1. ordered Ru$_{8}$Si$_{0.5}$Ge$_{0.5}$ (space group C2/m): PBEsol (remark: doubtful: it relaxed to a cell whose proportions differ from the given one's by over 8%) density of states N(E) averaged over approximately E$_{F}$ ± 0.4 eV 0.924 states/eV per atom, energy of mixing ΔE$_{mix}$ (reference states: Ru$_{8}$Ge and Ru$_{8}$Si, both in space group I4/mmm) 0.484 meV per atom
2. La$_{2}$CoSn (space group Pnma): r2SCAN density of states N(E) averaged over approximately E$_{F}$ ± 0.4 eV 0.760 states/eV per atom, spin polarisation of the electronic states near the Fermi level -16.08 %, maximum spin magnetic moment on a single atom 1.275 Bohr magnetons
3. Fe$_{3}$Pd$_{4}$Si (space group I4/mmm): r2SCAN (remark: not the ground state; doubtful: the run may have ended in a false, metastable or unconverged electronic or spin state) density of states N(E) averaged over approximately E$_{F}$ ± 0.4 eV 0.759 states/eV per atom
4. Ti$_{2}$CoAl$_{2}$ (space group I4mm): PBEsol density of states N(E) averaged over approximately E$_{F}$ ± 0.4 eV 0.817 states/eV per atom
5. NpB$_{2}$C (space group R-3m): PBEsol density of states N(E) averaged over approximately E$_{F}$ ± 0.4 eV 1.247 states/eV per atom, spin polarisation of the electronic states near the Fermi level 70.80 %, maximum spin magnetic moment on a single atom 2.810 Bohr magnetons; vs experimental value: ordered moment 0.3 μB (for Np, 4 K, 237Np Mössbauer spectroscopy)
6. Hf$_{8}$C$_{4}$N (space group R-3m), Zr dopant on a Hf site (3-fold site), 1 out of 16: SCAN+rVV10 density of states N(E) averaged over approximately E$_{F}$ ± 0.4 eV 0.342 states/eV per atom
7. NiAu3 (space group P4/mmm), neutral C interstitial, 32-atom cell: HSE06 (remark: doubtful: the average over energy may be far from the value at the Fermi level itself, and can even change the other way) density of states N(E) averaged over approximately E$_{F}$ ± 0.4 eV 0.332 states/eV per atom
8. Sn4SeS3Te4 (space group Cm), +3.6% shear strain between [010] and [100]: vdW-DF-cx density of states N(E) averaged over approximately E$_{F}$ ± 0.4 eV 0.257 states/eV per atom
9. Mg$_{4}$Ru$_{2}$CuAg (space group P4/mmm), 3/3 superlattice: HSE12s density of states N(E) averaged over approximately E$_{F}$ ± 0.4 eV 0.335 states/eV per atom
10. ReTa3S6Se2 (space group Imm2), -3% (010) biaxial strain: rVV10 density of states N(E) averaged over approximately E$_{F}$ ± 0.4 eV 0.366 states/eV per atom, strain energy per atom 27.10 meV per atom, avg. in-plane stress (+ = tension) -7.342 GPa
11. Y3Sc5S8 (space group R-3m), Bi substituting for Sc (site 1 of 3), 1 in 10: PBEsol density of states N(E) averaged over approximately E$_{F}$ ± 0.4 eV 0.458 states/eV per atom
12. Ba$_{2}$Pt$_{3}$PdZn$_{4}$ (space group P-4m2): vdW-DF density of states N(E) averaged over approximately E$_{F}$ ± 0.4 eV 0.332 states/eV per atom
13. Ta2TiMo9 (space group Immm): PBEsol density of states N(E) averaged over approximately E$_{F}$ ± 0.4 eV 0.577 states/eV per atom, Voigt–Reuss–Hill shear modulus 102.7 GPa, E$_{VRH}$ 271.6 GPa, highest zone-center phonon frequency of the computed cell 291.5 cm-1, energy of mixing ΔE$_{mix}$ (reference states: TaMo$_{3}$ and TiMo$_{3}$, both in space group Fm-3m) -3.191 meV per atom, Poisson's ratio (Hill) 0.322
14. Y$_{3}$MnAl$_{3}$Si$_{2}$ (space group P-62m): MS2 density of states N(E) averaged over approximately E$_{F}$ ± 0.4 eV 0.418 states/eV per atom, spin polarisation of the electronic states near the Fermi level -32.51 %, maximum spin magnetic moment on a single atom 2.447 Bohr magnetons
15. La$_{2}$Ni$_{2}$GeAs (space group P-6m2), Si dopant on a Ge site, 1 out of 4: PBEsol density of states N(E) averaged over approximately E$_{F}$ ± 0.4 eV 0.717 states/eV per atom
16. Ca$_{3}$Cu$_{8}$Ga$_{3}$ (space group P-1), neutral Cu antisite on the Ca site (15-fold site), 28-atom simulation cell: HSE06 density of states N(E) averaged over approximately E$_{F}$ ± 0.4 eV 0.303 states/eV per atom
17. Hf5ZrO6 (space group P-6), +1.5% shear strain between [1-100] and [0001]: PBEsol density of states N(E) averaged over approximately E$_{F}$ ± 0.4 eV 0.064 states/eV per atom, strain energy per atom 1.264 meV per atom, τ$_{shear}$ 2.193 GPa
18. Mo$_{6}$CoMn$_{2}$Ni$_{3}$ (space group P4mm): MGGAC density of states N(E) averaged over approximately E$_{F}$ ± 0.4 eV 0.829 states/eV per atom, spin polarisation of the electronic states near the Fermi level 6.74 %, maximum spin magnetic moment on a single atom 3.361 Bohr magnetons
19. RhNiCu$_{2}$Al$_{4}$ (space group Amm2): r2SCAN density of states N(E) averaged over approximately E$_{F}$ ± 0.4 eV 0.304 states/eV per atom
20. Mg$_{5}$Ni$_{6}$Al (space group Immm): r2SCAN density of states N(E) averaged over approximately E$_{F}$ ± 0.4 eV 0.502 states/eV per atom
21. Cu5Si2S7 (space group P1), Ni substituting for Cu (site 3 of 3), 1 in 10: vdW-DF2 density of states N(E) averaged over approximately E$_{F}$ ± 0.4 eV 0.406 states/eV per atom, spin polarisation of the electronic states near the Fermi level -13.83 %, net spin magnetization integrated over the cell 1.785 Bohr magnetons, maximum spin magnetic moment on a single atom 0.967 Bohr magnetons
22. TaRuCu$_{3}$Pt (space group Cc): PBEsol density of states N(E) averaged over approximately E$_{F}$ ± 0.4 eV 0.730 states/eV per atom, energy relative to the ordered R3m structure -9.133 meV per atom
23. ScRhNi4 (space group F-43m), neutral Sc vacancy, 24-atom cell: HSE06 (remark: doubtful: the cells may be in different spin or electronic states, so their differences needn't come from the stated change) density of states N(E) averaged over approximately E$_{F}$ ± 0.4 eV 0.399 states/eV per atom, spin polarisation of the electronic states near the Fermi level -37.05 %, net spin magnetization integrated over the cell 14.84 Bohr magnetons, maximum spin magnetic moment on a single atom 0.973 Bohr magnetons
24. SrCaMgSi$_{7}$ (space group P-4m2), same cell size and shape as SrCaMgGa$_{7}$: PBEsol (remark: doubtful) density of states N(E) averaged over approximately E$_{F}$ ± 0.4 eV 0.418 states/eV per atom